Calculated properties

With r2SCAN+rVV10, we obtain for C₇H₃BrFNO₃ in P2₁, no. 4 an incompressibility of 16 GPa.

With HSEsol, we obtain for Mg2WO5 in Cmcm a computed energy band gap of 3.99 eV.

Calculations on O in C2/m (at 3 GPa) with PBEsol+D3(BJ) yield a computed E_g^dir of 1.050 eV.

Calculations on GeC in P4₂/mnm, no. 136 with MS-PBEl yield an energy per atom referenced to the R3m structure of 97.02 meV per atom.

With r2SCAN+rVV10, we obtain for the inverse perovskite Ti₃AlN(100)/trigonal BaMg₂Bi₂(0001) interface (remark: this method failed a lab check: work of separation) a separation work of 1.41 J m⁻².

With r2SCAN meta-GGA, we obtain for BaP₈ in P1̄, no. 2 (temperature: 300 K) a lattice contribution to the thermal conductivity along a within one grain of size 100 nm of 1.8 W/mK, an intragrain lattice thermal conductivity along b for a grain size of 100 nm of 1.9 W/mK and a κ_L along c in a single 100 nm grain of 2.1 W/mK.

Calculations on the vacancy-B pair (V_Ge–B_Ge) in Ge with HSE06 hybrid DFT yield a total magnetic moment in charge state 0 of 1 μ_B, a total magnetic moment in charge state -2 of 1 μ_B and a total magnetic moment in charge state -3 of 0 μ_B.

Calculations on GaCr₂V₂Se₈ in Imm2, no. 44 with r2SCAN meta-GGA yield an enthalpy of formation of -0.86 eV atom⁻¹.

Calculations on vacancy-ordered double perovskite Rb₂SnCl₆ in Fm3̄m, no. 225 with r2SCAN meta-GGA yield an atomic volume of 29.1 A^3/atom. Experiment gives Rb2SnCl6 (Fm-3m) a volume of 28.94 Å³/atom (diffraction).

Calculations on MgPd₄Zn in C2/m, no. 12 with r2SCAN meta-GGA yield a R(450 nm) of 51 %, a R(550 nm) of 57 %, a R(633 nm) of 61 % and a R(650 nm) of 61 %.

With r2SCAN+rVV10, we obtain for C₁₀H₈CdCl₂I₂N₂ in P2₁/c, no. 14 an incompressibility of 10 GPa.

With r2SCAN meta-GGA, we obtain for Ba₄P in Fdd2, no. 43 a modulus of rigidity of 7 GPa and a Young modulus of 17 GPa.